Task: estimate the r²SCAN result for the Be$_{\mathrm{Si}}$–F$_{\mathrm{i}}$ center in 4H-SiC in #186 (remark: Be_Si–F_i can rearrange into a lower defect).
Answer: charge-state transition level (0/-1) referenced to the VBM 0.71 eV and charge-state transition level (-1/-3) referenced to the VBM 2.36 eV

Task: estimate the SCAN+rVV10 result for Sb$_2$Te$_3$ in #164 (uniaxial ε_[1$\bar{1}$00] = +3%, ε$_⊥$ = 0).
Answer: energy relative to the unstrained structure 6.078 meV atom⁻¹ and stress along the uniaxial loading direction (positive for tension) 1.909 GPa

Q: What does r²SCAN+rVV10 give for Cd2ZnSe3 in Imm2?
A: The average linear CTE at 1000 K is 5.4 ppm/K and the average linear CTE at 1300 K is 5.5 ppm/K.

Q: What does r²SCAN give for La$_5$CoZn$_2$ in #55?
A: The total magnetic moment per atom is 0.00 Bohr magnetons per atom.

Task: estimate the HSE result for zircon-type ScVO4 in I41/amd.
Answer: cell volume per atom 11.7 Å³/atom
In experiments on it, the volume is 11.72 Å³/atom (diffraction).

Task: estimate the r²SCAN+rVV10 with HSE06 band edges result for a H$_{\mathrm{i}}$ center in MgCd$_2$Te$_3$ in #9.
Answer: charge-state transition level (+1/-1) referenced to the VBM 1.09 eV and charge-state transition level (+1/-1) under the CBM 1.06 eV

Q: What does r²SCAN give for Ni4CuSn in C2/m?
A: The theoretical E$_g$ (with SOC) is 0.00 eV.

Task: estimate the r²SCAN+rVV10 shifted to the HSE06 gap result for MnN$_2$Cl$_2$ in #12.
Answer: refractive index at 40° from [001] at a wavelength of 589 nm 1.63, index of refraction along b at a wavelength of 589 nm 1.65 and RI at 589 nm (vibration direction 33° from a) 1.71

Task: estimate the HSE result for B2 PuS.
Answer: density of states N(E) averaged over approximately E$_F$ ± 0.2 eV 0.456 states/eV per atom, spin polarization ratio near the Fermi energy 99.70 % and largest atomic spin magnetic moment 5.383 Bohr magnetons

Task: estimate the r²SCAN result for SrRhAl$_4$Si$_2$ in #123.
Answer: EFG tensor eigenvalue V$_{zz}$ for Sr 2.93 ×10²¹ V/m², EFG asymmetry parameter η at the Sr site 0.00, Sr quadrupolar coupling magnitude 21.6 MHz, Sr NQR frequency ν$_{NQR}$ (highest line) 3.60 MHz, EFG tensor eigenvalue V$_{zz}$ for Rh -4.37 ×10²¹ V/m² and EFG asymmetry parameter η at the Rh site 0.00

Q: What does GGA-PBEsol give for Ta$_2$Nb$_2$MoP$_5$ in #187 (P$\bar{6}$m2 ordering, 20% unlike pairs)?
A: The formation enthalpy is -1.00 eV/atom.

Q: What does r²SCAN+rVV10 with HSE06 band edges give for P63mc ZnS(10-10) [4H polytype] on I4/mmm Bi2O2Se(101)?
A: The E$_v$(film) - E$_v$(substrate) is -1.00 eV.

Task: estimate the r²SCAN+rVV10 result for C$_8$H$_8$Ag$_2$CoN$_6$O$_{11}$ in #2.
Answer: EFG tensor eigenvalue V$_{zz}$ for Co 11.9 ×10²¹ V/m², EFG asymmetry parameter η at the Co site 0.84, Co quadrupolar coupling magnitude 121 MHz and Co NQR frequency ν$_{NQR}$ (highest line) 24.0 MHz

Task: estimate the DD-r²SCANH with spin-orbit coupling result for SrSn3S4 in R-3m.
Answer: excess of the smallest direct bandgap over the fundamental bandgap at the DD-r2SCANH level 0.00 eV

Q: What does r²SCAN give for NiZn$_2$Al in #194?
A: The elastic stiffness C11 is 229 GPa, the elastic stiffness C12 is 97.3 GPa, the elastic stiffness C13 is 60.1 GPa, the elastic stiffness C33 is 226 GPa and the elastic stiffness C44 is 52.6 GPa.

Task: estimate the r²SCANh result for ordered Cd$_{0.25}$Zn$_{0.75}$O in #156.
Answer: static dielectric constant ε$_0$ 9.2